Simulation summary

| Formula | Symmetry | Method | Result | observed |
|---|---|---|---|---|
| Rb2CoNpO6 | I4/mmm | r2SCAN+U | theoretical least direct gap 0.70 eV; theoretical band gap with spin-orbit coupling 0.61 eV | - |
| Li3AgNb4O12 | Im-3 | HSE06 hybrid DFT | theoretical least direct gap 3.33 eV; theoretical band gap with spin-orbit coupling 3.22 eV; density 5.32 g/cm³; energy above competing phases 44 meV/atom | - |
| phase II CsNO3 | - | HSE06 hybrid DFT | theoretical least direct gap 5.55 eV | - |
| C17H16O5 | P-1 | HSE06 hybrid DFT | theoretical least direct gap 2.63 eV; theoretical band gap with spin-orbit coupling 2.61 eV | - |
| PtBrCl3 | Cc | HSE06 hybrid DFT | theoretical least direct gap 2.27 eV; theoretical band gap with spin-orbit coupling 2.13 eV; theoretical least direct gap with spin-orbit coupling 2.19 eV | - |
| Rb2PdI3F | Amm2 | HSE06 hybrid DFT | theoretical least direct gap 1.67 eV; theoretical band gap with spin-orbit coupling 1.48 eV; theoretical least direct gap with spin-orbit coupling 1.61 eV | - |
| BaCaSn | Pnma | GW (G0W0 from r2SCAN) | theoretical least direct gap 0.81 eV; quasiparticle weight at valence top 0.71; quasiparticle weight at conduction bottom 0.72; theoretical band gap with spin-orbit coupling 0.71 eV; theoretical least direct gap with spin-orbit coupling 0.77 eV | - |
| CsK2CuS2 | Pnnm | HSE06 hybrid DFT | theoretical least direct gap 3.67 eV; theoretical band gap with spin-orbit coupling 3.39 eV | - |
| CaWO4·2H2O | C2/c | HSE06 hybrid DFT | theoretical least direct gap 6.76 eV; theoretical band gap with spin-orbit coupling 6.73 eV; theoretical least direct gap with spin-orbit coupling 6.74 eV | - |
| CuSnH2F8 | P-1 | HSE06 hybrid DFT | theoretical least direct gap 5.21 eV; theoretical band gap with spin-orbit coupling 5.11 eV | - |
| Ca3V2O8 | C2/m | HSE06 hybrid DFT | theoretical least direct gap 5.30 eV | Ca3V2O8 (R3c): optical gap = 3.55 eV (powder, UV-vis diffuse reflectance onset) |
| CsHg2MnCl8 | P-1 | r2SCAN+U+rVV10 | theoretical least direct gap 1.56 eV; theoretical band gap with spin-orbit coupling 1.49 eV | - |
| C18H10Br2N2O4 | P21/c | r2SCAN+rVV10 | theoretical least direct gap 1.44 eV | - |
| BaCdSbH | P4/nmm | HSE06 hybrid DFT | theoretical least direct gap 0.37 eV; theoretical band gap with spin-orbit coupling 0.23 eV; theoretical least direct gap with spin-orbit coupling 0.23 eV | - |
| Bi2TeSe2 | R-3m | HSE06+D3 | theoretical least direct gap 0.16 eV; density 8.11 g/cm³; energy above competing phases 5 meV/atom | Bi2TeSe2 (skippenite, R-3m): density = 7.94 g/cm³ (calculated from X-ray cell); Bi2TeSe2 (alloy, R-3m): band gap = 0.25 eV (ARPES at 10-80 K) |
| Bi2FeGaO6 | R3 | r2SCAN+U | theoretical least direct gap 2.59 eV; theoretical band gap with spin-orbit coupling 2.46 eV | - |